At the r2SCAN level, K₃GeF₇ (P4/mbm, no. 127) shows an energy above the convex hull of 9 meV atom⁻¹, a cohesive energy (E_coh) of 4.12 eV atom⁻¹ and a mass density of 3.18 g/cm³.
At the r2SCAN level, Sc4ZrRh (P4/mmm) shows an average Bader volume of Sc of 16.6 Å3, an average Bader volume of Zr of 35.2 Å3 and an average Bader volume of Rh of 29.4 Å3.
According to r2SCAN, ScHfSe₃ (C2/m, no. 12) has a reflectance trough wavelength of 700 nm and a dip reflectivity R_dip of 16 %.
According to r²SCAN+rVV10, C₉H₁₄O₄S (P-1, no. 2) has an occupation n_3p per S atom of 1.3 and a DOS-weighted average of E − E_VBM over occupied S 3p states of -7.10 eV.
At the HSE06 level, KUNbO₆ (Pnma, no. 62) shows a calculated minimum direct band gap of 3.92 eV, a calculated band gap in the presence of spin-orbit coupling of 3.69 eV and a calculated minimum direct band gap with spin-orbit coupling of 3.69 eV.
At the HSE06 level, KSrCu₂Cl₆ (P-1, no. 2) shows a calculated band gap in one spin channel of 5.65 eV.
According to r²SCAN+rVV10 with HSE06 band edges, orthorhombic RuP₂(010) covered by orthorhombic CsS(011) has a hole barrier from CsS into RuP₂ of 0.668 eV and an electron barrier from RuP₂ into CsS of 2.33 eV.
According to HSEsol+SOC, Ta2Mo (Cmcm) has a calculated electronic band gap of 0.00 eV.
At the r²SCAN+rVV10 shifted to the HSE06 gap level, C₁₁H₁₀N₄ (P-1, no. 2) shows a long-wavelength refractive index of 1.85, a clamped-ion dielectric permittivity ε(∞) of 3.43, a real refractive index (589 nm) of 1.92, an optical birefringence (λ → ∞) of 0.511, a birefringence at 589 nm of 0.600 and an Abbe number (νd) of 17.
At the r2SCAN level, B in place of Ge or Si at the interface of C49-TiSi2(010) on Si0.5Ge0.5(001) (0.81×10¹⁴ per cm²) (remark: another sort of site lies lower; the reference site may not be converged; an idealized interface; this method failed its lab check) shows a ΔE_seg (Si₀.₅Ge₀.₅ bulk → interface) of -0.33 eV and a difference in dopant formation energy, interface minus bulk C49-TiSi₂ of 0.31 eV.
When Ca2SiB2O7 (P-421m) is measured, the volume is 10.19 Å³/atom (diffraction). According to r2SCAN, okayamalite (Ca₂SiB₂O₇) has a V/N of 10.1 Å^3/atom.
According to r²SCAN+rVV10, BaC2O4·2H2O (P21/c) has an average on-site IFC (Ba) of 107 N/m, an average on-site IFC (H) of 254 N/m, an average on-site IFC (C) of 863 N/m and an average on-site IFC (O) of 451 N/m.